Calculated properties

When MgGaAl4 (Cmmm, #65) is calculated with r²SCAN, the bulk modulus is 74 GPa.
We ran rigid-ion Morse (force field) on BaSr2SiO5 (Fmmm) and found that its bulk modulus is 65 GPa.
When Sc4TiN5 (C2/m, #12) is calculated with r²SCAN, the bulk modulus is 228 GPa.
We ran r²SCAN on Zn2GaO2N (Cmc21, #36) and found that its bulk modulus is 160 GPa.
We ran r2SCAN+U on V2O2F3 (P-1, #2) and found that its bulk modulus is 115 GPa.
When Cd7Sn2 (P-31m, #162) is calculated with MACE-MPA-0 (machine-learned potential), the bulk modulus is 36 GPa.
We ran r²SCAN on C14 W2Ni3Si and found that its bulk modulus is 288 GPa.
When CuAlGeSiN4 (Pc, #7) is calculated with r²SCAN, the bulk modulus is 212 GPa.
When In5SnBi (P4/mmm) is calculated with r²SCAN, the bulk modulus is 42 GPa.
When La3Ni2Sn4 (C2/m) is calculated with r²SCAN, the bulk modulus is 71 GPa.
When MgCd2ZnSe4 (R3m) is calculated with SevenNet-0 (machine-learned potential), the bulk modulus is 47 GPa.
We ran PBEsol on HfThCl8 (I-4m2, #119) and found that its bulk modulus is 42 GPa.
We ran r2SCAN+rVV10 on Ca2H3I (P-3m1, #164) and found that its bulk modulus is 43 GPa.
We ran r²SCAN on SrCrRuP2 (I-4m2) and found that its bulk modulus is 81 GPa.
We ran PET-OMAD-S (machine-learned potential) on YCu4In (F-43m, #216) and found that its bulk modulus is 102 GPa.
We ran HISS on Nb2RuCu (P4/mmm) and found that its bulk modulus is 222 GPa.
We ran r²SCAN on Ti3AuC (Cmcm, #63) and found that its bulk modulus is 169 GPa.
We ran PBEsol on rhombohedral BaTiO3 (at 15 GPa) and found that its bulk modulus is 244 GPa. Experiment gives BaTiO3 (rhombohedral perovskite, R3m) a bulk modulus of 124 GPa (175 K, high-pressure neutron powder diffraction).
When Ca2Ni4Ge3Sb (P-4m2) is calculated with r²SCAN, the bulk modulus is 102 GPa.
We ran r²SCAN on In2F3 (C2/m, #12) and found that its bulk modulus is 37 GPa.
When Al4NAs2Sb (I-4, #82) is calculated with PET-MAD-S 1.6 (machine-learned potential), the bulk modulus is 82 GPa.
When MgCoGe (P4/nmm, #129) is calculated with PET-OMat-S (machine-learned potential), the bulk modulus is 89 GPa.
We ran r²SCAN on Ta2SiC (P63/mmc, #194) and found that its bulk modulus is 237 GPa.
We ran r²SCAN on α-Ga and found that its bulk modulus is 64 GPa. In experiments on Ga (Cmce), the bulk modulus is 58.8 GPa.
We ran r²SCAN on Hf3TaFe4 (P4/mmm, #123) and found that its bulk modulus is 171 GPa.
When VRh6Al (P4/mmm, #123) is calculated with r²SCAN, the bulk modulus is 260 GPa.
We ran r2SCAN+U on Ca8Fe5Al3O20 (P1, #1) and found that its bulk modulus is 144 GPa.
When PdPS4 (P-1) is calculated with r2SCAN+rVV10, the bulk modulus is 15 GPa.
We ran r²SCAN on SrGe(BO3)2 (R-3, #148) and found that its bulk modulus is 131 GPa.
We ran r²SCAN on CrTa3S6 (P6322, #182) and found that its bulk modulus is 92 GPa.
We ran r2SCAN+rVV10 on PbO2 (P21/m, #11) and found that its bulk modulus is 27 GPa. Experimentally, PbO2 (P42/mnm) has a bulk modulus of 170 GPa.
We ran r2SCAN+rVV10 on Ba8Rh3Au (R-3m, #166) and found that its bulk modulus is 13 GPa.